DFT results

At the r²SCAN+rVV10 level, BaAsF (space group Cmcm, no. 63) (at 300 kelvin) shows a frequency ω at which the normalized cumulative κ_L of 100 nm grains reaches 50% of 62 cm-1 and a frequency ω at which the normalized cumulative κ_L of 100 nm grains reaches 90% of 169 cm-1.
At the PBEsol+SOC level, Rh2Ni7 (space group Fmmm, no. 69) shows a density of electronic states g(E) within roughly 0.2 eV on either side of the Fermi level of 1.479 states/eV per atom, a maximum local spin moment of 0.711 μ_B and a magnitude of the largest atomic orbital magnetic moment of 0.052 μ_B.
At the r²SCAN+rVV10 with HSE06 band edges level, a vacancy on the selenium sublattice (V_Se) in Ge3SeS2 (space group P21/m, no. 11) (in the growth limit that most favours this defect) shows a formation energy at the VBM for charge state +2 of 1.72 eV, a formation energy at the VBM for charge state +1 of 1.59 eV and a formation energy at the VBM for charge state 0 of 1.46 eV.
At the SOGGA level, a neutral vacancy on the scandium sublattice (V_Sc) in ScZnCrO4 (space group Imma, no. 74) (28-atom supercell, elemental reference states) shows a formation enthalpy of 8.24 eV.
According to r²SCAN+rVV10 with HSE06 band edges, hydrogen at an interstitial site (H_i) in Ba2YAlSe5 (space group P-1, no. 2) (in the growth limit that most favours this defect) has a formation energy at the VBM for charge state +1 of 0.17 eV and a formation energy at the VBM for charge state -1 of 3.57 eV.
According to r²SCAN, Zn13Al2 (space group R-3m, no. 166) (remark: metallic, and in good metals electrons carry most of the heat) has a K/G of 2.84, a longitudinal sound velocity of 4.24 km s⁻¹, a transverse elastic wave velocity v_t of 2.08 km s⁻¹, a mean sound speed of 2.33 km s⁻¹, a Θ_D of 272 K and a minimal lattice thermal conductivity (k_min) of 0.72 W m-1 K-1.
At the r²SCAN level, ScPtGaSi (space group Amm2, no. 38) shows a L* of 78, a redness (a*) of 1, a b* of 2 and a chroma in the CIE L*a*b* colour space of 2.
According to r²SCAN, TlAg2InO4 (space group P-3m1, no. 164) (temperature: 300, grain: 50) has a Γ_4ph/Γ_total of heat-carrying phonons at 300 K (r2SCAN, BTE) of 19.4 %, a MFP below which phonons contribute 50% of κ_lat at 300 K (r²SCAN, BTE) of 64.1 nm and a fraction of bulk lattice thermal conductivity retained at a grain size of 50 nm at 300 K (r2SCAN) of 51 %.
According to r²SCAN+rVV10, Sr3Y3ScSe8 (space group R-3m) has a K_0 of 58 GPa.
According to r²SCAN, anorthite (CAS2) (space group P-1, no. 2) has a highest polar LO phonon frequency of 1197 cm-1.
According to r²SCAN with HSE06's opening, a-SiO2/largely crystalline HfO2 with a layer of NdO_x at an areal cation density of 3.6×10¹⁴/cm² (remark: a learned potential made the glass; this method failed its lab check; 4f levels left out) has a calculated electronic band gap of the slab model of 4.967 eV.
At the r²SCAN level, Cs2SiS3 (space group C2/m, no. 12) shows a r2SCAN gap without SOC of 3.43 eV.
At the HSE level, Ni17O4(AsO6)2(AsO4)4 (space group P2/m, no. 10) shows a max. abs. magnetic moment per Ni atom (within atomic spheres) of 1.70 μ_B.
According to MACE-MPA-0 (machine-learned potential), MoN (space group P63/mmc) has a volume of 9.9 Å³ per atom. In experiments on MoN (P63mc), the volume is 10.01 Å³/atom (diffraction).
At the r²SCAN+rVV10 shifted to the HSE06 gap level, Ba2Cu2PuSe5 (space group C2/m) shows a refractive index (589 nm, 3° from c) of 2.60, a refractive index at 589 nm nearly normal to the bc plane of 2.77 and a refractive index n_b at 589 nm of 2.96.
According to r²SCAN, Ba2Mg6Ag3 (space group P-62m, no. 189) has a K_0 of 31 GPa.
At the HSE level, K4Tl3Pd6Se12I (space group R3, no. 146) shows an E_form of -0.67 eV atom⁻¹.
According to r²SCAN+rVV10, Y5CTe4 (space group I4, no. 79) has a Te 5p-band center vs. E_F (occupied states) of -4.26 eV.
According to HSE, InSbTeO6 (space group P312) has a min. optical phonon freq. at Γ (imag. as negative) of 39.42 cm-1.
According to HSE, CB electrons in LiDyO2 (space group Pnma, no. 62) has a peak relaxation-time-normalized power factor at 300 K of 8.4 ×10¹⁰ W/(m K² s), a peak relaxation-time-normalized power factor at 600 K of 22 ×10¹⁰ W/(m K² s) and a peak relaxation-time-normalized power factor at 900 K of 40 ×10¹⁰ W/(m K² s).
At the HSE06 + spin-orbit coupling level, holes in CdBeSe2 (space group Cm, no. 8) shows a peak relaxation-time-normalized power factor at 300 K of 5.7 ×10¹⁰ W/(m K² s), a peak relaxation-time-normalized power factor at 600 K of 17 ×10¹⁰ W/(m K² s) and a peak relaxation-time-normalized power factor at 900 K of 29 ×10¹⁰ W/(m K² s).
At the r²SCAN level, K4PuF10 (space group I4/m, no. 87) shows a volume of 17.3 Å³ per atom.
According to r²SCAN, kyanite-type Al2GeO5 (at 300 kelvin) has a median mean free path of heat carriers of 130 nm, a κ-weighted median phonon speed of 5.0 km s⁻¹ and a median heat-carrier lifetime of 25 ps.
At the r²SCAN level, Sc5Ni2Ga5 (space group C2/m, no. 12) shows a V_zz at the Ni nucleus of 3.00 ×10²¹ V/m², an EFG asymmetry (Ni) of 0.98, a modulus of the nickel nuclear quadrupole coupling e²Qq/h of 11.8 MHz and a Ni NQR frequency ν_NQR (highest line) of 6.75 MHz.
At the r²SCAN+rVV10 level, Na2SrCeBr8 (space group P2/m) shows an average Bader volume of Na of 9.8 Å3, an average Bader volume of Sr of 19.8 Å3, an average Bader volume of Ce of 18.8 Å3 and an average Bader volume of Br of 42.5 Å3.
At the r²SCAN+rVV10 level, VSeS (space group R-3m, no. 166) shows a plasma frequency ω_p of 1.42 eV, an RMS Fermi velocity of 2.18 ×10⁵ m/s, a product of resistivity and mean free path of 83.5 ×10⁻¹⁶ Ω m², a smallest principal plasma frequency of 0.28 eV, a largest principal plasma frequency of 1.72 eV and a figure of merit ρλ along the optimal transport axis of 58.2 ×10⁻¹⁶ Ω m².
According to r²SCAN+rVV10, SrGdCuTe2S (space group Cmcm) has an E_form of -1.57 eV atom⁻¹.
According to r²SCAN, ordered Ta0.5Nb0.5 (space group Pm-3m, no. 221) has a volume-normalized absorption cross section of a small nanosphere in water (400–700 nm) of 16 μm²/μm³ and a volume-normalized absorption cross section of a small nanosphere in water (700–1350 nm) of 4.3 μm²/μm³.
At the r²SCAN level, Ti4GaGeN2 (space group P-6m2, no. 187) shows an occupation n_3d per Ti atom of 2.8, a Ti 3d-band center vs. E_F (occupied states) of -2.78 eV, an occupation n_4s per Ga atom of 1.2, a Ga 4s-band center vs. E_F (occupied states) of -6.36 eV, an occupation n_4p per Ga atom of 2.3 and a Ga 4p-band center vs. E_F (occupied states) of -3.00 eV.
According to r²SCAN + spin-orbit coupling, holes in columbite-type tin(IV) oxide has a Seebeck coefficient S at T = 600 K and doping concentration 1e+18 cm⁻³ of 902 uV/K, a Seebeck coefficient S at T = 600 K and doping concentration 1e+19 cm⁻³ of 704 uV/K, a Seebeck coefficient S at T = 600 K and doping concentration 1e+20 cm⁻³ of 505 uV/K and a Seebeck coefficient S at T = 600 K and doping concentration 1e+21 cm⁻³ of 309 uV/K.
According to r²SCAN, ordered Sr0.75Ca0.25O (space group Pm-3m, no. 221) has an α_e of 3.27, an e⁻ polaron binding energy of 173 meV, a polaronic electron mass of 1.1 mₑ, a Fröhlich coupling constant α for holes of 5.33, a binding energy E_pol of a hole polaron of 293 meV and a mean polar LO phonon energy of 51 meV.
According to HSE06 + spin-orbit coupling, CB electrons in Ba2Sn3O8 (space group C2/m, no. 12) has a Seebeck coefficient S at T = 600 K and doping concentration 1e+18 cm⁻³ of -459 uV/K, a Seebeck coefficient S at T = 600 K and doping concentration 1e+19 cm⁻³ of -265 uV/K and a Seebeck coefficient S at T = 600 K and doping concentration 1e+20 cm⁻³ of -101 uV/K.